Calculated properties

cubic Lu2CdO4 [Fd-3m] | a hybrid's calculation of manganese's light (HSE06 ΔSCF on r²SCAN+U's structure, scaled to measurement) | Mn²⁺ emission energy 2.549 eV
rhombohedral CaAgF3 [R3c] | a hybrid's calculation of manganese's light (HSE06 ΔSCF on r²SCAN+U's structure, scaled to measurement) | Mn²⁺ emission energy 2.209 eV
monoclinic Li4Ca3Si2N6 [C2/m] | a hybrid's calculation of manganese's light (HSE06 ΔSCF on r²SCAN+U's structure, scaled to measurement) (remark: relaxed in a mixed state, so perhaps too high) | Mn²⁺ emission energy 1.599 eV
triclinic Li2SrBr4 [P-1], ion: Mn2+, site: Sr | a hybrid's calculation of manganese's light (HSE06 ΔSCF on r²SCAN+U's structure, scaled to measurement) | Mn²⁺ emission energy 2.14 eV
tetragonal MgZn4Se5 [I-4] | a hybrid's calculation of manganese's light (HSE06 ΔSCF on r²SCAN+U's structure, scaled to measurement) | Mn²⁺ emission energy 2.169 eV
monoclinic K2Zn3O4 [C2/c] | a hybrid's calculation of manganese's light (HSE06 ΔSCF on r²SCAN+U's structure, scaled to measurement) (remark: relaxed in a mixed state, so perhaps too high) | Mn²⁺ emission energy 1.38 eV
smithsonite (zinc carbonate) | a hybrid's calculation of manganese's light (HSE06 ΔSCF on r²SCAN+U's structure, scaled to measurement) | Mn²⁺ emission energy 1.94 eV
Mg2ZnO3 [P-3m1], ion: Mn2+, site: Mg | a hybrid's calculation of manganese's light (HSE06 ΔSCF on r²SCAN+U's structure, scaled to measurement) | Mn²⁺ emission energy 1.69 eV
cubic Mg6HfS8 [Fm-3m] | a hybrid's calculation of manganese's light (HSE06 ΔSCF on r²SCAN+U's structure, scaled to measurement) | Mn²⁺ emission energy 1.848 eV